formula, symmetry, system, functional, remark, result, expt.
Ga4NiYb, Cmcm, -, r2SCAN, -, spectral reflectance R(λ) at 450 nm 62 %; spectral reflectance R(λ) at 550 nm 62 %; spectral reflectance R(λ) at 633 nm 63 %; spectral reflectance R(λ) at 650 nm 64 %, -
B-V2O5, C2/c, -, r2SCAN, -, E_hull 49 meV/atom; E_coh per atom 5.79 eV atom⁻¹; density ρ 4.23 g/cm³, "V2O5 (Pmmn): cohesive energy 5.68 eV per atom (atomization enthalpy at 298 K, from measured heats, thermochemical cycle), density 3.357 g/cm³"
"Mg(0001)/V3B2(100) junction, fit 2", -, -, r2SCAN+rVV10, -, separation work 2.92 J/m2; shortest film–substrate distance 2.45 Å; work function difference (Mg minus V3B2) -0.398 eV, -
GdBaLiS3, Cmcm, -, r2SCAN, -, Néel temperature TN 2.7 K; T_MFA 6.5 K; paramagnetic Curie temperature θp -6.5 K; bandwidth of the spin-wave dispersion 0.48 meV; maximum spin-wave velocity 0.24 km s⁻¹, -
BiNaSe2, R-3m, -, PET-OMat-S (machine-learned potential), -, mean atomic volume 27.6 A^3/atom, -
Y2ZnTiO6, R3, at 600 K, r2SCAN, -, phonon thermal conductivity 2.8 W/m-K; κL (isotopically pure) 2.8 W/m-K; phonon thermal conductivity for a grain size of 100 nm 2.3 W/m-K; thermal diffusivity of the lattice 0.86 mm²/s; CV per unit volume 3.24 MJ/(m³ K); specific-heat-weighted anharmonic phonon linewidth in percent of frequency 6.3, -
CuCa2Si, R3m, -, r2SCAN+rVV10, -, imaginary part of the interband dielectric function at 3 eV 4.0; imaginary part of the interband dielectric function at 5 eV 5.6, -
Al10Ba7, R-3m, "neutral Al vacancy (V_Al) (site 2 of 3), Ba-rich environment, 34 atoms per supercell", r2SCAN, -, defect formation energy 1.07 eV, -
BaSiB2Se6, P1, -, r2SCAN, -, Fröhlich α (electrons) 1.48; electron polaron binding energy Ep 29 meV; electron polaron effective mass 0.71 m_e; average ħω_LO 19 meV, -
Co2Sr2As2N, C2/m, -, r2SCAN, "With all its spins parallel, the crystal lies 88 meV per spin above this order in r2SCAN, which is far less than in the model. So its spins don't follow the model, and none of these values can be relied on", average on-site plus induced spin moment μs per Co 1.79 μB, -
In2AlN3, Cmc21, -, a fit to the RPA's screening (on r2SCAN's bands), -, inverse screening length 1.34 Å⁻¹, -
Fe5Mn4, I4/mmm, -, r2SCAN, -, formation energy per atom 0.03 eV atom⁻¹, -
Au3La2, Cmcm, -, r2SCAN, -, stiffness matrix element C44 6.5 GPa; stiffness matrix element C55 26.0 GPa; stiffness matrix element C66 6.4 GPa, -
WVSi2, Ibam, -, r2SCAN, -, density ρ 8.96 g/cm³; ΔE vs. competing phases 280 meV/atom; E_coh per atom 5.64 eV atom⁻¹; DOS(EF) 0.62 per eV per atom, -
orthorhombic NiTiSi, Pnma, -1% [100] uniaxial strain, r2SCAN, -, mean atomic volume 12.9 A^3/atom, unstrained NiTiSi (Pnma): volume 13.19 Å³/atom (diffraction)
Lu2Ti2O7(110)/ScAlN2(110) [wurtzite (10-10)] junction, -, -, r2SCAN+rVV10, -, separation work 1.75 J/m2; shortest film–substrate distance 1.85 Å; interface dipole -0.24 eV, -